DFT results

According to r2SCAN meta-GGA, YZn6Ga2 [P4/mmm] has an Y 4d orbital occupancy per atom of 2.3, an occupied Y 4d band center relative to the Fermi level of -2.61 eV, a Zn 3d orbital occupancy per atom of 10, an occupied Zn 3d band center relative to the Fermi level of -7.98 eV, a Ga 4s orbital occupancy per atom of 1.3 and an occupied Ga 4s band center relative to the Fermi level of -7.29 eV.

At the r2SCAN meta-GGA level, KS₈V₅ [Cm] (300 K) shows a 50% quantile of the κL-weighted phonon frequency distribution of 61 cm-1 and a 90% quantile of the κL-weighted phonon frequency distribution of 150 cm-1.

According to r2SCAN+rVV10, Cs₃NbSe₄ [Pnma] (300 K) has a κph of 0.24 W/m·K, an isotopically pure lattice thermal conductivity of 0.24 W/m·K, a lattice contribution to the thermal conductivity with 100 nm grains of 0.23 W/m·K, a lattice heat diffusivity of 0.23 mm²/s, a volumetric heat capacity at constant volume of 1.03 MJ/(m³ K) and a heat-capacity-weighted relative anharmonic linewidth (% of phonon frequency) of 6.6.

At the PBEsol+DMFT level, AgCrTe₂ [R3̄m] shows a largest local d moment surviving at long times in the paramagnet of 3.398 μ_B and a max. d-shell μ_inst of 3.602 μ_B.

At the r2SCAN+U level, manganese ferrite [Imma] shows a maximum local moment m_max of 4.09 μ_B, a μ_0M_s of 0.76 T and an energy advantage of parallel spin alignment over the best alternative arrangement of -282 meV per magnetic atom. In experiments on MnFe2O4 (Fd-3m), the saturation magnetisation is 0.515 T (298 K). In experiments on MnFe2O4 (spinel, Fd-3m), the ordered moment is 4.6 μB (for Mn, 4.2 K, tetrahedral A-site average, about 81% Mn, rest Fe, neutron diffraction).

At the r2SCAN meta-GGA level, CrRh₆Sc [P4/mmm] shows a magnitude of e²qQ/h at the Cr site of 2.50 MHz and a highest Cr NQR frequency of 1.25 MHz.

According to r2SCAN+rVV10 shifted to the HSE06 gap, C10H18N8S2 [C2/c] has a direct absorption onset at α = 1 μm⁻¹ of 5.05 eV, a calculated absorption onset energy minus bandgap of 0.10 eV, a direct absorption onset at α = 10 μm⁻¹ of 5.12 eV, an absorption coefficient at 589 nm from direct transitions of 0.00 per μm and a η_max of an ideal 0.5 μm thick solar cell (direct transitions only) of 0.0 %.

According to r2SCAN meta-GGA, ClH₃O₃Zn₂ [Pnma] has an electron m* (∥ c) of 0.36 m0, an electron effective mass along a of 0.37 m0 and an electron effective mass along b of 0.38 m0.

According to r2SCAN+rVV10 shifted to the HSE06 gap, C₄H₇N₈NaO₃ [P1̄] has a n (λ = 589 nm, E at 6° to a) of 1.48, a refractive index n for 589 nm light polarised nearly perpendicular to (010) of 1.85 and a refractive index at 17° from [001] at a wavelength of 589 nm of 1.95.

According to r2SCAN meta-GGA, PSr [C2/m] has a DOS within ~0.4 eV of EF of 0.596 states/eV per atom and a maximum zone-centre phonon frequency ω_max of the modelled cell of 524.6 cm-1.

At the HSE06 hybrid DFT level, the Li-vacancy pair (Li_Zn–V_O) in zincite (zinc oxide) (remark: Li_Zn probably holds its hole too weakly here) shows a pairing energy (> 0 is attractive) for EF at midgap of 1.39 eV and a pairing energy (> 0 is attractive) for EF at the CBM of 0.21 eV.

At the r2SCAN meta-GGA level, IrRhSr₂ [Amm2] shows an E_form of -0.27 eV atom⁻¹.

According to r2SCAN+rVV10, kapellasite (Cl₂Cu₃H₆O₆Zn) has a μ_0M_s of 0.18 T.

At the WC level, HRbSbSc [P3m1] shows a mean atomic volume of 30.2 Å3/atom.

At the HSE06 hybrid DFT level, MoNb [Cmmm] (remark: doubtful: it includes the strain energy of another functional's geometry) shows an E_form of -0.09 eV atom⁻¹.

According to HSE06 hybrid DFT, CuTi₂V [P4₂/mmc] (constrained to the Ti₂VAu lattice) has a lowest Γ-point phonon frequency excluding acoustic modes (imaginary reported as negative) of 89.64 cm-1.

According to r2SCAN meta-GGA, Y2Rh2Sn [C2/c] has an E_form of -0.91 eV atom⁻¹.

According to HSE06 hybrid DFT, orthorhombic osmium diboride ((001) plane strained biaxially by -2%) has a mean atomic volume of 8.7 Å3/atom. Experimentally, unstrained OsB2 (Pmmn) has a volume of 9.18 Å³/atom (diffraction).

According to r2SCAN+rVV10 shifted to the HSE06 gap, AgCuRe2O8 [C2/m] has a calculated absorption onset energy minus bandgap of 0.11 eV, a direct absorption onset at α = 10 μm⁻¹ of 2.29 eV, an absorption coefficient at 589 nm from direct transitions of 0.00 per μm and a η_max of an ideal 0.5 μm thick solar cell (direct transitions only) of 16.5 %.

According to r2SCAN meta-GGA, cesium hexafluororhenate(IV) [P3̄m1] has an energy above the ground-state hull of 0.0 meV/atom, an atomisation energy per atom of 4.37 eV atom⁻¹, a theoretical density of 5.52 g/cm^3 and a formation enthalpy with spin-orbit coupling of -2.791 eV atom⁻¹.

At the r2SCAN meta-GGA level, Ba3Sc2WO9 [P-3m1] shows a theoretical density of 6.563 g/cm^3, a mean nearest-neighbor separation of 2.151 Å, a lattice constant a of 5.823 Å, a cell length c of 7.149 Å and an average distance from the Sc site to its 6 nearest neighbors of 2.126 Å.

According to r2SCAN+rVV10, Cu(111) deposited on Si-terminated Ti₃SiC₂(0001) has a work of separation of 3.37 J m⁻², a Wad (capped at 2γ_metal) of 3.37 J m⁻², a contact angle (CA) of 35 degrees and an interlayer distance at the interface of 1.93 Å.

According to r2SCAN+rVV10, a self-trapped hole in TeSe3O [P1] (remark: no self-trapped carrier was found) has a self-trapping energy of 0.00 eV.

At the r2SCAN+rVV10 level, CuIn3Se5 [P1] shows a slope of Eg versus pressure of 24.2 meV/GPa, a calculated volume deformation potential of the band gap aV of -0.92 eV, a calculated aV (lowest direct gap) of -0.92 eV and a bulk modulus under hydrostatic loading of 38.0 GPa.